K2LiMnCl5 [Cmc21]
functional: hybrid DFT (HSE06)
calculated band gap: 5.35 eV

β-Si3N4 [P63/m], P on Si's site next to a vacancy of N
functional: hybrid DFT (HSE06)
remark: P_Si–v_N can rearrange into a lower defect
binding energy (positive if they attract) (Fermi level at the valence band's top): -1.11 eV
binding energy (positive if they attract) (Fermi level at mid-gap): 2.25 eV
binding energy (positive if they attract) (between neutral defects): 4.09 eV

MgZnSi [P42/mmc], superlattice with a 1 + 1 repeat
functional: DFT (r2SCAN)
formation energy: -0.02 eV/atom

ZrNiCu4 [F-43m]
functional: DFT (PBEsol)
lowest optical phonon at the zone centre (negative if imaginary): 97.01 cm⁻¹

Ba3Sr2CaTe6 [C2/m]
functional: r²SCAN+rVV10
rms displacement at 298 K (Ca, a): 0.117 Å
rms displacement at 298 K (Ca, b): 0.122 Å
rms displacement at 298 K (Ca, c): 0.119 Å
rms displacement at 298 K (Te, a): 0.109 Å
rms displacement at 298 K (Te, b): 0.108 Å
rms displacement at 298 K (Te, c): 0.108 Å

SeS7 [P1]
functional: r²SCAN+rVV10
density: 2.40 g/cm³
energy above competing phases: 23 meV/atom
cohesive energy: 2.98 eV/atom

PbUF7 [P-1]
functional: r²SCAN+rVV10
field gradient Vzz (Pb): -25.0 ×10²¹ V/m²
field gradient's asymmetry (Pb): 0.59

zinc blende magnesium monosulfide, v_S
functional: r²SCAN with HSE06 band edges
transition level above valence band (+2/+1): 2.24 eV
transition level below conduction band (+2/+1): 2.29 eV
transition level above valence band (+1/0): 2.47 eV
transition level below conduction band (+1/0): 2.05 eV

TbSF [P4/nmm]
functional: DFT (r2SCAN)
mean electron effective mass: 0.39 m_e

Co3Mn5O9 [P21], temperature: 300
functional: r²SCAN+U
share of the heat-carrying phonons' scattering that is by four-phonon collisions at 300 K by the Boltzmann equation in r2SCAN+U: 14.9 %
free path beyond which half of the heat is carried at 300 K by the Boltzmann equation in r2SCAN+U: 10.7 nm

Ag5F6 [C2/m]
functional: DFT (r2SCAN)
states at the Fermi level: 0.31 per eV per atom

Yb4Rh7Sb6 [Im-3m]
functional: DFT (r2SCAN)
spin polarisation at Fermi level: -67 %

a-InGaZnO (atomic ratio In:Ga:Zn:O = 14.3:14.3:14.3:57.1), Os_In center
functional: hybrid DFT (HSE06)
remark: this method missed its lab check; a learned potential made the glass; often inside a band
standard deviation over sites of the vertical level above valence band (charge +2 to +3): 0.45 eV
standard deviation over sites of the vertical level above valence band (charge +2 to +1): 0.16 eV
standard deviation over sites of the vertical level above valence band (charge -1 to 0): 0.31 eV

HfFe4Ni15 [P4/mmm]
functional: DFT (r2SCAN)
elastic constant (C11): 299 GPa
elastic constant (C12): 159 GPa
elastic constant (C13): 166 GPa
elastic constant (C33): 291 GPa
elastic constant (C44): 140 GPa
elastic constant (C66): 135 GPa

β-gallium sesquioxide [C2/m]
functional: PBE0
formation energy: -1.97 eV/atom
observed: formation enthalpy -1080 kJ/mol (298 K)

cubic barium metastannate
functional: PBE+D3
longitudinal speed of sound: 6.14 km/s
transverse speed of sound: 3.63 km/s
Debye temperature: 494 K
observed: longitudinal speed of sound 6373 m/s (cubic, ceramic, ultrasonic pulse-echo), transverse speed of sound 3.81 km/s (at 95% of the theoretical density, at room temperature, by ultrasonic pulse-echo, on a sintered polycrystal), Debye temperature 497 K (cubic, single crystal, calorimetric, undoped, flux-grown, specific heat)

Ti4Ge3Si (100) [P21/m]
functional: DFT (r2SCAN)
surface energy: 1.49 J/m2

CaY2InO [P4/mmm]
functional: DFT-LDA
formation energy: -1.66 eV/atom

Cu2CdGeTe2S2 [C2], electrons
functional: HSE06 with spin–orbit coupling
highest power factor over relaxation time (with a coefficient of at least 100 microvolt per K, 300 K): 1.4 ×10¹⁰ W/(m K² s)
highest power factor over relaxation time (with a coefficient of at least 100 microvolt per K, 600 K): 13 ×10¹⁰ W/(m K² s)

Sr2PtAu3Sn4 [P-4m2]
functional: DFT (r2SCAN)
states at Fermi level with spin-orbit coupling: 0.45 per eV per atom

ZrNF (zirconium nitride fluoride) [P21/c], (11-1)-oriented surface, F termination above N, from the bulk band edges
functional: hybrid DFT (HSE06)
surface electron affinity: 2.77 eV

InGa3P2Sb2 [P-4m2]
functional: hybrid DFT (HSE06)
remark: doubtful: it includes the strain energy of another functional's geometry
formation energy: -0.26 eV/atom

Y2CuNi3Ge4 [P-4m2], neutral v_Ge (site 2 of 3), 30-atom supercell, elemental reference states
functional: DFT (PBEsol)
formation energy: 1.94 eV

Mn4SbSe8 [R-3m]
functional: DFT (r2SCAN)
states at Fermi level with spin-orbit coupling: 0.28 per eV per atom

PaTcPO [P4/nmm]
functional: DFT (r2SCAN)
width of hyperbolic range: 0.00 eV
mean interband ε2 from 800 to 2500 nm: 31

Sr2AlGe [P21/m]
functional: DFT (r2SCAN)
interband ε2 (0.5 eV): 3.6
interband ε2 (0.75 eV): 7.4
interband ε2 (1 eV): 9.5
interband ε2 (1.25 eV): 10
interband ε2 (1.5 eV): 13
interband ε2 (2 eV): 15

Ca3Zn4Si4 [Immm]
functional: DFT (r2SCAN)
mean energy of a set of vacancies: 1.37 eV

PuSF [P4/nmm]
functional: hybrid DFT (HSE06)
remark: doubtful
calculated band gap: 1.34 eV

Mg2Ir3Ge [R-3m]
functional: DFT (r2SCAN)
unscreened plasma energy of free electrons: 3.63 eV
least unscreened plasma energy over polarisations: 2.98 eV
lowest plasmon: 19.39 eV
plasmonic quality −ε1/ε2 at 633 nm: 0.08
sunlight absorbed by an opaque piece: 38 %
daylight through a 10 nm film: 18 %

MgCoCr4O8 [I-4m2]
functional: r²SCAN+U shifted to the HSE06 gap
onset of direct absorption at 10 per μm: 4.76 eV
direct absorption at 589 nm: 0.00 per μm
efficiency of an ideal solar cell 0.5 μm thick by direct absorption: 0.0 %

IrPdO4 [Cmmm], (001) in-plane biaxial strain of +2.25%
functional: SevenNet-0 (machine-learned potential)
lowest optical phonon at the zone centre (negative if imaginary): 117.3 cm⁻¹

Pd3Y/a-SiO2
functional: r²SCAN with HSE06 band edges
remark: a learned potential made the glass; doubtful
hole barrier: 5.129 eV